Crystal  Space group  Case  measured  Theory  Remark  Result
Na3As-type Li3P  -  +1% biaxial strain in the (11-20) plane  -  PET-OMat-S (machine-learned potential)  -  energy relative to the unstrained structure 0.916 meV atom⁻¹; average in-plane normal stress (+ tensile, − compressive) 0.985 GPa
OsTcVP  I-4  -  -  r²SCAN  -  density 11.70 g cm⁻³; cohesive energy E_c 6.04 eV/atom; total DOS at the Fermi energy 0.741 per eV per atom
3R-WS2  R3m  freestanding sheet, 1 layer  -  vdW-DF  -  cleavage energy E_cl 0.36 J/m2
RbClO4  P4/nbm  -  -  r²SCAN  -  computed VBM–CBM gap 6.08 eV
IrTeCl  P-3  -  -  r2SCAN+D4  -  V/N 24.0 Å3/atom
β-Y2Si2O7  C2/m  -  linear thermal expansion coefficient 4.73 10⁻⁶/K (powder, 298.15 to 1773.15 K, high-temperature X-ray diffraction)  GGA-PBEsol  doubtful  mean coefficient of linear thermal expansion at T = 300 K 1.079 ppm/°C
Sb2SeTe2  R-3m  sheet, 3 layers  -  PET-OMat-S+D3(BJ) (machine-learned potential)  -  cleavage energy E_cl 0.40 J/m2
rhombohedral GeTe  -  +2% biaxial strain in the (0001) plane, other dimensions held  -  r²SCAN  -  effective mass of electrons 0.24 m0
InNiCl3  Pm-3m  -  -  HSE06+D3  -  maximum local moment m_max 1.65 Bohr magnetons; volume magnetization μ_0M 0.00 T; magnetic energy difference ΔE = E_other − E_FM (lowest-energy other order) -147 meV per magnetic atom
Ni2LaH5  Cmm2  element: H  -  PBEsol, harmonic  -  one-dimensional root mean square displacement of hydrogen atoms at 298 K (PBEsol) 0.150 Å
CsIO2F2  Pca21  -  -  r2SCAN+rVV10  -  density 4.61 g cm⁻³; signed distance to the hull of all other phases (positive above) -15 meV atom⁻¹; cohesive energy E_c 3.22 eV/atom
LiPF6  R-3  -  -  r²SCAN  -  modulus of rigidity (G) 22 GPa; elastic modulus (E) 52 GPa
Al2PdS4  I4/m  -  -  r2SCAN+rVV10  -  E_f -0.97 eV/atom
cubic AlP  -  -1% biaxial strain in the (001) plane  unstrained AlP (F-43m): thermal conductivity 0.9 W/(cm K) (300 K); unstrained AlP (cubic, F-43m): thermal conductivity 92 W/(m K); unstrained AlP (zincblende, F-43m): thermal conductivity 90 W/(m K) (298 K)  GGA-PBEsol  -  wavenumber of the lowest-lying optical phonon at the Brillouin zone centre (negative if imaginary) 438.8 cm^-1; direction-averaged lattice contribution to the thermal conductivity at 300 K 86.64 W/mK; phonon thermal conductivity κ_ph in the plane normal to c at 300 K 86.43 W/mK; lattice thermal conductivity κ_L along c at 300 K 87.05 W/mK; average lattice thermal conductivity of the isotopically pure crystal at 300 K 86.64 W/mK
Zn2EuSi2  I4/mmm  -  -  r²SCAN  -  modulus of rigidity (G) 47 GPa
Mo2InKO8  R-3  -  -  r²SCAN  -  computed VBM–CBM gap 4.34 eV
Pb2Sb2O7  Ima2  -  -  r²SCAN  -  E_f -1.50 eV/atom
ordered Ba0.5Ca0.5O  R-3m  -  -  r2SCAN+rVV10  -  density 5.09 g cm⁻³; signed distance to the hull of all other phases (positive above) 97 meV atom⁻¹; cohesive energy E_c 5.49 eV/atom
KCN  R3m  compare: mixture  -  RPBE against the same mixture  -  RPBE formation energy with respect to the mixture of competing phases 93 meV atom⁻¹
Mn2Rh3Ge  I4/mmm  -  -  r2SCAN+rVV10  -  density 9.95 g cm⁻³; signed distance to the hull of all other phases (positive above) -17 meV atom⁻¹; cohesive energy E_c 5.32 eV/atom; total DOS at the Fermi energy 0.17 per eV per atom
NaAlMo2O8  C2/c  -  -  r²SCAN  -  high-frequency dielectric constant 3.14; frequency of the softest optical mode at the Brillouin-zone center 41 cm^-1; max. Gamma-point phonon frequency (incl. LO/TO splitting) 1012 cm^-1
Cd2RbP3  Imm2  -  -  r²SCAN  -  density 4.46 g cm⁻³; signed distance to the hull of all other phases (positive above) 176 meV atom⁻¹; cohesive energy E_c 2.36 eV/atom; total DOS at the Fermi energy 0.12 per eV per atom
PbTi3H  Pm-3m  -  -  GGA-PBEsol  the magnetic order is undecided  maximum local moment m_max 0.13 Bohr magnetons; volume magnetization μ_0M 0.12 T; magnitude of the spin polarization at the Fermi level 14 %; magnetic energy difference ΔE = E_other − E_FM (lowest-energy other order) 2 meV per magnetic atom
IrCaO3  Cmcm  at 12 GPa  IrCaO3 (Cmcm) at ambient pressure: volume 11.34 Å³/atom (diffraction)  PET-OMat-S (machine-learned potential)  -  V/N 10.9 Å3/atom